compound & symmetry & system & method & remark & result & measured \\
\hline
Ta6S & P-1, triclinic & - & PBEsol & - & incompressibility 212 GPa & - \\
SnCs2Cl4Br2 & I4/mmm, tetragonal & (100)-oriented surface, 7.5 Å thick film & PET-MAD-S 1.6 (machine-learned potential) & - & surface formation energy 0.12 J m⁻² & - \\
Lu2C3N6 & R-3c & - & r2SCAN+SOC & - & cell volume per atom 15.2 Å³ per atom & volume = 15.13 Å³/atom (293 K, diffraction) \\
MgAgAs-type PtErSb & - & holes & r2SCAN + SOC & The undoped crystal's own electrons and holes change the coefficient by 10 μV/K or more up to 10¹⁸ per cm³ at 300 K, up to 10¹⁹ at 600 K and up to 10¹⁹ at 900 K, and the second set's often at heavier doping and lower temperature too. Those values hang on the gap, and on giving electrons and holes the same relaxation time. In the DFT code and without spin-orbit coupling, HSE06 gives these bands a gap of 0.67 eV & maximum S²σ/τ at 300 K 3.5 ×10¹⁰ W/(m K² s); maximum S²σ/τ at 600 K 11 ×10¹⁰ W/(m K² s); maximum S²σ/τ at 900 K 25 ×10¹⁰ W/(m K² s) & - \\
HgCd3Te4 & P-4m2 & - & r2SCAN + SOC & The undoped crystal's own electrons and holes change the coefficient by 10 μV/K or more up to 10¹⁸ per cm³ at 600 K and up to 10¹⁹ at 900 K, and the second set's often at heavier doping and lower temperature too. Those values, of which some even have their sign reversed, hang on the gap, and on giving electrons and holes the same relaxation time. r2SCAN usually makes a gap too narrow. HSE06 gives these bands a gap of 0.84 eV & ratio of electrical conductivity to relaxation time at 300 K without doping 8.6e-05 ×10¹⁸ per Ω m s; ratio of electrical conductivity to relaxation time at 600 K without doping 0.026 ×10¹⁸ per Ω m s; ratio of electrical conductivity to relaxation time at 900 K without doping 0.22 ×10¹⁸ per Ω m s & - \\
RuZr4N2 & Cmcm, orthorhombic & Mössbauer hyperfine parameters of 99Ru & r2SCAN & - & Ru Mössbauer shift δ (w.r.t. Ru metal) 0.19 mm/s; Ru Mössbauer quadrupole coupling constant e²qQ -0.90 mm/s; EFG V_zz (Ru) -11.6 ×10²¹ V/m²; quadrupole asymmetry parameter for ruthenium 0.63 & - \\
AlZn4Sr2Si3 & P-4m2, tetragonal & (100)-oriented surface, outermost layer SrZn2AlSi, subsurface SrZn2Si2 & r2SCAN & - & work function 3.74 eV & - \\
Y5Si2B8 & P4/mbm, tetragonal & - & r2SCAN & - & EFG V_zz (Si) -2.93 ×10²¹ V/m²; quadrupole asymmetry parameter for silicon 0.28 & - \\
BiTl5S4 & C2/m, monoclinic & - & r2SCAN+rVV10 & - & CBM effective mass 0.30 m₀ & - \\
Pt9Zr2Ge & P4/mmm, tetragonal & - & r2SCAN & - & magnitude of the Ge quadrupole coupling constant 0.209 MHz; highest Ge NQR frequency 0.035 MHz & - \\
NiLaGe3 & Cmmm, orthorhombic & - & r2SCAN & - & mean atoms-in-molecules (AIM) charge on La 1.47 e; mean atoms-in-molecules (AIM) charge on Ni -0.42 e; mean atoms-in-molecules (AIM) charge on Ge -0.35 e & - \\
La2IrGe3 & Pmm2 & - & r2SCAN & - & mean interband ε″ (800–2500 nm) 31 & - \\
monoclinic NbAlO4 & - & temperature: 300 & Boltzmann equation in PET-OMAD, on a structure that the potential relaxed and DFT didn't & - & wave-like tunneling fraction of κ_L at 300 K from the Boltzmann transport equation with a machine learning potential 2.63 %; τ_4ph⁻¹/τ_tot⁻¹ for heat-carrying phonons at T = 300 K (machine-learned potential, Boltzmann equation) 3.6 %; MFP below which phonons contribute 50% of κ_lat at 300 K (ML potential, BTE) 51.7 nm; κ_ph(300 K) along a from Boltzmann transport with a machine-learned force field 13.24 W/(m·K); b-axis lattice thermal conductivity at 300 K (machine-learned interatomic potential, phonon BTE) 19.72 W/(m·K); MLIP-based BTE lattice thermal conductivity along c at 300 K 12.14 W/(m·K) & thermal conductivity = 2 W/(m K) (polycrystal, 90.6% dense, 298 K, laser flash with DSC heat capacity) \\
CrK3BrF6 & Pbam, orthorhombic & - & r2SCAN+U & - & hull distance 91 meV atom⁻¹; density 2.92 g/cc & - \\
MnNaRb2O4 & P2_1/m, monoclinic & - & r2SCAN+U & - & C11 56.6 GPa; C12 5.4 GPa; C13 30.2 GPa; C22 74.5 GPa; C23 23.6 GPa; C33 78.1 GPa & - \\
Ba2UNpO6 & P-1 & - & r2SCAN+U shifted to the HSE06 gap & - & refractive index in the long-wavelength limit 2.08; ε_inf 4.35; refractive index at a wavelength of 589 nm 2.20; birefringence in the long-wavelength limit 0.034; birefringence Δn at 589 nm 0.061; direct-transition absorption onset at α = 1 × 10⁴ cm⁻¹ 2.36 eV & - \\